Computed values

F2 O2 W1 (Pmc2$_1$, #26) by r2SCAN+rVV10 (remark: elastically unstable) -> theoretical density 4.39 g/cm3
Bi2 Br1 S4 Sb1 (C2/m, #12) by r2SCAN+rVV10 -> electron DOS effective mass 0.18 m0, effective density of states in the conduction band at 300 K 1.9e+18 cm⁻³, energy separation to the next conduction band 0.84 eV, hole mass 0.32 m0, hole DOS effective mass 0.52 m0, valence band effective density of states N$_v$ at 300 K 9.5e+18 cm⁻³
Al1 Fe8 (I4/mmm, #139) by PBEsol -> average phonon-limited current spin polarization 60 %, maximum spin polarization of the phonon-limited current over all directions 62 %, absolute value of the average spin polarisation of the phonon-limited current 60 %, phonon-limited resistivity along the most conductive direction at 300 K 17.46 μΩ·cm
As1 Se2 Y3 (C2/m, #12) by HSE12s -> calculated E$_{gap}$ 0.0 eV
Ag2InAlSe4 (I-4) by r2SCAN and r2SCAN+rVV10 -> ε$_s$ 10
CuNiSeS (R3m) by r2SCAN+SOC -> orbital magnetic moment of nickel with spins along the b axis 0.074 μB, orbital magnetic moment of sulfur with spins along the b axis -0.003 μB
As1 B1 In1 P1 (Pmn2$_1$, #31) by PBEsol -> G$_{Hill}$ 55.43 GPa, Young's modulus (Voigt–Reuss–Hill average) 137.9 GPa, Poisson's ratio (Voigt–Reuss–Hill average) 0.244, empirically predicted hardness H$_V$ 8.370 GPa, polycrystalline P-wave velocity 5.639 km s⁻¹, isotropic aggregate V$_S$ 3.281 km s⁻¹
Ag2Cu2TiS4 (I-42m), electrons by HSE06+SOC -> maximum PF/τ at 300 K 12 ×10¹⁰ W/(m K² s), maximum PF/τ at 600 K 28 ×10¹⁰ W/(m K² s), maximum PF/τ at 900 K 38 ×10¹⁰ W/(m K² s)
Co2 Cu1 O8 P2 (P$\bar{1}$, #2), at 300 K by r2SCAN+U -> lattice thermal conductivity along the a axis 11 W m-1 K-1, κ$_{lat}$ (b axis) 9.8 W m-1 K-1, lattice thermal conductivity κ$_l$ in the c direction 8.3 W m-1 K-1
Ag1 O3 P1 (P2$_1$/c, #14) by r2SCAN -> wavenumber of the most intense infrared band 907 1/cm, integrated intensity of the strongest infrared absorption band 565 km/mol, total IR intensity 3059 km/mol, highest polar longitudinal optical phonon frequency 1269 1/cm
vertical ZrSe$_2$/WSe$_2$ heterostructure of monolayers by r2SCAN+rVV10 with HSE06 band edges (remark: this method failed a lab check: barrier for holes) -> valence band offset ΔE$_v$ (positive if lower in ZrSe$_2$) 0.710 eV
C$_8$H$_5$Cl$_2$NO$_2$S$_4$ (P$\bar{1}$, #2) by r2SCAN+SOC -> spin splitting ΔE$_{VB}$ 0.00 meV, spin-splitting parameter α of the valence band 0.00 eV Å, magnitude of the conduction-band spin splitting 0.00 meV, SOC-induced spin-splitting parameter α (conduction band) 0.00 eV Å
Fe1 Ge4 La2 Ni1 (Amm2, #38) by r2SCAN -> ω$_p$ 2.27 eV, v$_F$,rms 3.21 ×10⁵ m/s, ρλ 33.2 ×10⁻¹⁶ Ω m², lowest Drude plasma frequency 2.06 eV, maximum plasma energy ħω_p 2.58 eV, ρ$_{0λ}$ along the best axis 25.0 ×10⁻¹⁶ Ω m²
tetragonal ZnF$_2$ (101)/α-Li$_2$O (111) heterojunction by r2SCAN+rVV10 with HSE06 band edges -> valence band offset ΔE$_v$ (positive if lower in Li$_2$O) -2.72 eV, conduction band offset ΔE$_c$ (positive if lower in Li$_2$O) -3.23 eV
beta-WB by r2SCAN -> PDOS(E$_F$) of tungsten 5d orbitals per eV per atom of W 0.64, PDOS(E$_F$) of boron 2p orbitals per eV per atom of B 0.095
Co2 Cu1 Sc4 Zn1 (R$\bar{3}$m, #166) by r2SCAN (remark: metallic, and in good metals electrons carry most of the heat) -> K/μ 1.84, longitudinal acoustic velocity 5.42 km s⁻¹, S-wave velocity V$_S$ 3.04 km s⁻¹, v$_m$ 3.39 km s⁻¹, θ$_{Debye}$ 395 K, κ$_{min}$ 0.98 W m-1 K-1
alpha-SnSe by LAK -> V/N 32 Å³/atom [observed: SnSe (Fm-3m): volume 27.27 Å³/atom (diffraction)]
Zn2As2O7 (C2/c) by r2SCAN -> electron band mass 0.35 m0
CaIn4Ga2 (P4/nbm) by r2SCAN -> In 5s PDOS per atom integrated over occupied states 1.1, barycentre of the filled part of the In 5s band referenced to the Fermi energy -5.43 eV, In 5p PDOS per atom integrated over occupied states 1.9, barycentre of the filled part of the In 5p band referenced to the Fermi energy -3.41 eV, Ga 4s PDOS per atom integrated over occupied states 1.1, barycentre of the filled part of the Ga 4s band referenced to the Fermi energy -6.97 eV
Ba1 Cu1 O7 Po2 (Ama2, #40) by r2SCAN -> energy above the convex hull 43 meV per atom, cohesive energy E$_c$ 4.05 eV per atom, theoretical density 7.33 g/cm3, formation energy E$_f$ calculated with spin–orbit coupling (SOC) -1.194 eV per atom
CdZn4Se5 (I-4m2), Se on Cd's site, in the growth that favours it most by r2SCAN with HSE06 band edges -> formation energy ΔE$_f$ with the Fermi level at the center of the bandgap 1.40 eV
O7 Sc1 Si2 Y1 (C2, #5) by r2SCAN -> C44 77.3 GPa, C55 91.7 GPa, C66 60.6 GPa, C15 -12.1 GPa, C25 43.4 GPa, C35 17.9 GPa
Cr1 Mg1 O5 P1 (C2/c, #15) by r2SCAN+U -> energy above the convex hull 104 meV per atom, theoretical density 3.48 g/cm3
K2 Pa2 S5 (Cmce, #64) by r2SCAN+rVV10 -> K-site V$_{zz}$ -1.81 ×10²¹ V/m², η$_Q$(K) 0.78, magnitude of e²qQ/h at the K site 2.64 MHz, highest zero-field quadrupole resonance frequency of the K nuclei 1.45 MHz
Al3 Cu2 Ni1 Sc2 Y1 (Amm2, #38) by r2SCAN -> spectral width of the indefinite-permittivity range 0.00 eV, avg. Im ε$_{inter}$ for λ from 800 to 2500 nm 28
F6 Ge1 Mn1 Tl2 (Fm$\bar{3}$m, #225) by HSE06 -> calculated E$_{gap}$ 3.4 eV
As1 F5 Zn1 (C2/c, #15) by HSE06 -> calculated minimum direct band gap 6.56 eV, calculated E$_{gap}$ with SO coupling 6.52 eV
Ir4 O19 Sr7 (P$\bar{1}$, #2) by r2SCAN -> C24 -2.7 GPa, C25 0.8 GPa, C26 -3.0 GPa, C34 1.2 GPa, C35 6.8 GPa, C36 -5.9 GPa
Si$_{0.9}$Ge$_{0.1}$O$_2$ glass by r2SCAN+rVV10 (remark: a learned potential made the glass) -> mass per unit volume 2.36 g/cm3
K2 Mo1 O6 Se1 (P2$_1$/c, #14) by r2SCAN -> energy above the convex hull 0.0 meV per atom, cohesive energy E$_c$ 4.54 eV per atom, theoretical density 3.54 g/cm3
Cu3 In3 Se8 Si1 (P$\bar{4}$, #81) by r2SCAN+rVV10 -> C16 -0.7 GPa
Ca4 Cu1 Pt3 (Pmm2, #25) by r2SCAN -> interband contribution to ε$_2$ at 3 eV 11, interband contribution to ε$_2$ at 5 eV 5.2